Calculations on a (001) slab of Ti₃MoC₃ in Cmcm, no. 63 (slab thickness = 8.6 Å) with r2SCAN+SOC (remark: doubtful: it includes the strain energy of another functional's geometry) yield a γ_surf of 1.81 J/m^2.
Calculations on Mo₄C in P4/nmm, no. 129 with r²SCAN yield a D_calc of 9.71 g/cc, an E_compound − E_competing phases of 91 meV per atom, an atomisation energy per atom of 6.02 eV/atom and a D(EF) of 0.43 per eV per atom.
With r²SCAN, we obtain for TiNi₁₂Al₃ in P4/mmm, no. 123 a volume of 11.1 A^3/atom.
Calculations on Mg4Pt5Zn in P4/mmm with r²SCAN yield an average Bader volume of Mg of 5.1 Å^3, an average Bader volume of Pt of 24.3 Å^3 and an average Bader volume of Zn of 10.1 Å^3.
With r²SCAN, we obtain for Co₃Ir₄Sb in P4/mmm, no. 123 a computed band-gap energy of 0.00 eV.
With GGA-PBEsol, we obtain for the (100) surface of Mg2MnSe3 in Imm2 (6.3 Å film) (remark: not the ground state) a VBM depth below vacuum of 5.15 eV.
Calculations on Mg₃Zn₂O₅ in I4/mmm, no. 139 with HSE (remark: doubtful: it includes the strain energy of another functional's geometry) yield a formation energy of -2.28 eV/atom.
With r2SCAN with HSE06's shift, we obtain for melt-quenched amorphous (ZnO)₀.₇₀₁(Ga₂O₃)₀.₁₈₈(Al₂O₃)₀.₁₁ (remark: a learned potential made the glass) an index of refraction at 633 nm of 1.898.
With r²SCAN, we obtain for Sr2RhCu3Ge4 in P-4m2 a spectral width of the indefinite-permittivity range of 0.00 eV and an average interband ε₂ between 800 and 2500 nm of 35.
With r²SCAN, we obtain for Ta₂MoCo in Fm-3m, no. 225 a magnetic moment on the tantalum atom of -0.04 μ_B, a magnetic moment on the molybdenum atom of -0.03 μ_B and a magnetic moment on the cobalt atom of 1.40 μ_B.
Calculations on Zn2VN3 in Cmc21 with r²SCAN yield a highest polar LO phonon frequency of 872 cm⁻¹.
With r²SCAN, we obtain for Sc₃Rh₂Zn in P4/mmm, no. 123 a mean Bader charge on scandium atoms of 1.54 e, a mean Bader charge on rhodium atoms of -1.72 e and a mean Bader charge on zinc atoms of -1.18 e.
With r2SCAN+rVV10, we obtain for melt-quenched amorphous (SnO₂)₀.₃₃₅(ZnO)₀.₃₂₄(SiO₂)₀.₂₅₉(Ga₂O₃)₀.₀₈₁ (remark: a learned potential made the glass; this method failed its lab check; its conductivities tend to be low) a thermal conductivity at 300 K from Allen-Feldman theory of 0.691 W/(m·K) and a 300 K thermal diffusivity of 0.290 mm²/s.
Calculations on C₁₅H₁₄BrNO in C2, no. 5 with r2SCAN+rVV10 yield a 2p orbital population per C atom (occupied states) of 2.8, a normalized first moment of the occupied C 2p projected density of states about the VBM of -4.79 eV, a 1s orbital population per H atom (occupied states) of 0.7, a normalized first moment of the occupied H 1s projected density of states about the VBM of -5.67 eV, a 2p orbital population per O atom (occupied states) of 4.7 and a normalized first moment of the occupied O 2p projected density of states about the VBM of -4.63 eV.
With r2SCAN+rVV10, we obtain for Cu₂RuO₅ in P4mm, no. 99 a Δa/a (%) per 1% ΔV/V of 0.05 and a per cent change in c-axis length for a unit-cell volume change of 1 per cent of 0.90.
With r2SCAN+rVV10, we obtain for C₈H₈CaO₈ in P-1, no. 2 a Ca-site Vzz of 1.33 ×10²¹ V/m², an EFG asymmetry parameter η at the Ca site of 0.71, an absolute value of the nuclear quadrupole coupling constant of calcium of 1.31 MHz and a highest pure quadrupole resonance frequency of calcium of 0.266 MHz.
Calculations on a film of NiGe(001) on MgSiN₂(010) with r2SCAN+rVV10 (remark: this method failed a lab check: work of separation) yield a separation work of 1.77 J/m^2.
With r²SCAN, we obtain for NbVPt2 in Cmmm a ρλ product along the least favorable axis of 11.9 ×10⁻¹⁶ Ω m².
Calculations on Zr₂Ti₂PbSn in I4mm, no. 107 with MACE-MPA-0 (machine-learned potential) yield a lowest optical phonon frequency at Γ (imaginary shown as negative) of 71.51 cm⁻¹.
With r2SCAN+rVV10, we obtain for RbHgPuTe3 in P21/m an energy above the convex hull of 16 meV per atom, an atomisation energy per atom of 3.14 eV/atom, a D_calc of 6.82 g/cc and a formation enthalpy with spin-orbit coupling of -0.993 eV/atom.
Calculations on CsP₇ in Pbcm, no. 57 (at 300 kelvin) with r2SCAN+rVV10 yield a 50% thermal conductivity accumulation frequency of 98 cm⁻¹ and a 90% thermal conductivity accumulation frequency of 260 cm⁻¹.
With r2SCAN+rVV10 shifted to the HSE06 gap, we obtain for Fr₂NaGaCl₆ in Fm-3m, no. 225 a static index of refraction (electronic only) of 1.76, an electronic dielectric constant of 3.10, an index of refraction at 589 nm of 1.79, an Abbe coefficient of 42, a photon energy hν at the 1 per micron onset of direct absorption of 4.49 eV and a computed absorption threshold measured from the band-gap energy of 0.26 eV.
With r²SCAN, we obtain for Y2Mo2O7 in Fd-3m a volume of 12.3 A^3/atom. Measurements on Y2Mo2O7 (Fd-3m) find a volume of 12.17 Å³/atom (diffraction).
With r2SCANh, we obtain for defect chalcopyrite HgGa2S4 in I-4 a formation energy of -0.71 eV/atom.
Calculations on mobile holes (h⁺) in iron trigallide (FeGa₃) in P4₂/mnm, no. 136 with HSE06 with spin–orbit coupling yield a Seebeck coefficient at 300 K and a carrier concentration of 1e+18 cm⁻³ of 595 μV/K, a Seebeck coefficient at 300 K and a carrier concentration of 1e+19 cm⁻³ of 397 μV/K, a Seebeck coefficient at 300 K and a carrier concentration of 1e+20 cm⁻³ of 207 μV/K and a Seebeck coefficient at 300 K and a carrier concentration of 1e+21 cm⁻³ of 64 μV/K.
With r²SCAN, we obtain for La2AgGa in Fm-3m a N(E) within ~0.2 eV of EF of 0.885 states/eV per atom, an average band velocity magnitude at EF of 2.552 10⁵ m/s, a VRH shear modulus G of 19.59 GPa, a Hill-averaged Young's modulus of 52.48 GPa, an elastic stiffness constant C11 of 72.49 GPa and an elastic stiffness constant C12 of 45.53 GPa.
With r²SCAN, we obtain for Sc5NiPd4 in P4/mmm a bare plasma frequency ωpl of 6.13 eV, a root-mean-square Fermi velocity of 6.39 ×10⁵ m/s, a bulk resistivity × electron mean free path of 8.67 ×10⁻¹⁶ Ω m², a lowest Drude plasma frequency of 5.91 eV, a largest principal plasma frequency of 6.23 eV and an electrical resistivity times electron mean free path (ρ·λ) for transport along the best axis of 8.31 ×10⁻¹⁶ Ω m².
With HSEsol, we obtain for Ag substituting for Pt (next to 8 Ni and 4 Pt) in Co2Pt5Ni5 in C2/m (1 in 15) a maximum atom-resolved spin moment of 2.315 μ_B.
With r2SCAN+rVV10 with HSE06 band edges, we obtain for Bi vacancy in Bi2GeS4 in R-3m (in the growth that favours it most) (remark: further charges may be stable; By its imaginary polar vibration the perfect crystal would distort at 0 K, and these numbers are for the undistorted form) a midgap formation energy of 0.68 eV.
Calculations on Sc12Co6Bi in Im-3 with r²SCAN yield an orbital-resolved DOS at EF for Sc 3d (eV⁻¹ per Sc atom) of 0.31, an orbital-resolved DOS at EF for Co 3d (eV⁻¹ per Co atom) of 0.31, an orbital-resolved DOS at EF for Bi 6s (eV⁻¹ per Bi atom) of 0.008 and an orbital-resolved DOS at EF for Bi 6p (eV⁻¹ per Bi atom) of 0.090.
Calculations on Cs2NaC6N9 in P63/m with r²SCAN yield a dimensionless Fröhlich coupling strength for electrons of 4.88, an electron polaron binding energy of 116 meV, a polaronic electron mass of 3.0 m0 and a mean energy of the longitudinal polar phonons of 22 meV.
With r2SCAN with spin–orbit coupling, we obtain for NbPCl10 in P-1 a band gap Eg including spin-orbit coupling (r2SCAN) of 2.54 eV.